Simulation summary

formula  symmetry  case  experiment  method  remark  result
Mn23C6  Fm-3m  under 6 GPa pressure  Mn23C6 (Fm-3m) at ambient pressure: volume 10.25 Å³/atom (298 K, diffraction)  DFT-PBEsol  doubtful  volume per atom 9.1 Å3/atom
AuCl3  P21/c  -0.5% biaxial strain in the (001) plane  -  r2SCAN+D3(BJ)  -  me* 1.97 m_e
ScInSn  P21/c  -  -  DFT (r2SCAN)  -  ε2 at 0.5 eV excluding the intraband (Drude) term 59; ε2 at 0.75 eV excluding the intraband (Drude) term 46; ε2 at 1 eV excluding the intraband (Drude) term 42; ε2 at 1.25 eV excluding the intraband (Drude) term 39; ε2 at 1.5 eV excluding the intraband (Drude) term 36; ε2 at 2 eV excluding the intraband (Drude) term 32
LaAuCd2  Cmcm  -  -  DFT (r2SCAN)  -  Bader partial charge averaged over La sites 1.48 e; Bader partial charge averaged over Au sites -1.19 e; Bader partial charge averaged over Cd sites -0.15 e
Pt2Sn5  R-3m  -  -  DFT-PBEsol  -  incompressibility 90 GPa
Y4NiIr2  R-3m  -  -  DFT (r2SCAN)  -  lightness (L*) 75; a* coordinate in CIELAB color space 1; color parameter b* 10; C* value in CIELAB color space 11
NbSi4C5  P3m1  -  -  r2SCAN+SOC  -  formation energy per atom -0.16 eV/atom
Ba2LuUO6  Fm-3m  -  -  r2SCAN+U  -  volume per atom 16.3 Å3/atom
K4Na2Si6O15  C2/c  V_Na  -  r2SCAN with HSE06 band edges  -  no. of unpaired e⁻ (charge 0) 1; no. of unpaired e⁻ (charge -1) 0.00
Mg2PtGaO6  R3  -  -  MACE-MPA-0 (machine-learned potential)  -  volume per atom 10.6 Å3/atom
Nd2LuGa5O12  I4122  -  -  DFT (r2SCAN)  4f moments left out  net magnetic moment μ 0.00 μB per atom
Sc2CoPdC  P4/mmm  -  -  DFT (r2SCAN)  -  C_abs/V of a small sphere in water (400–700 nm) 20 μm²/μm³; C_abs/V of a small sphere in water (700–1350 nm) 8.1 μm²/μm³
B4PAs2Sb  Pmm2  ε_biax = -0.5% in the (100) plane  -  DFT (r2SCAN)  -  calculated Eg 0.64 eV
RaAs3  C2/m  -  -  r2SCAN+rVV10  -  As 4s orbital occupancy per atom 1.7; band center ε_4s − EF of occupied As states -11.30 eV; As 4p orbital occupancy per atom 3.7; band center ε_4p − EF of occupied As states -3.48 eV
rhombohedral trinickel diselenide  R32  (10-11) surface plane, terminated by NiSe over Ni  -  DFT (r2SCAN)  -  work function Φ 4.59 eV
Ag2GeS3  P21/c  -  -  DFT-PBEsol  doubtful  orientationally averaged effective hole mass (harmonic average) 0.644 m_e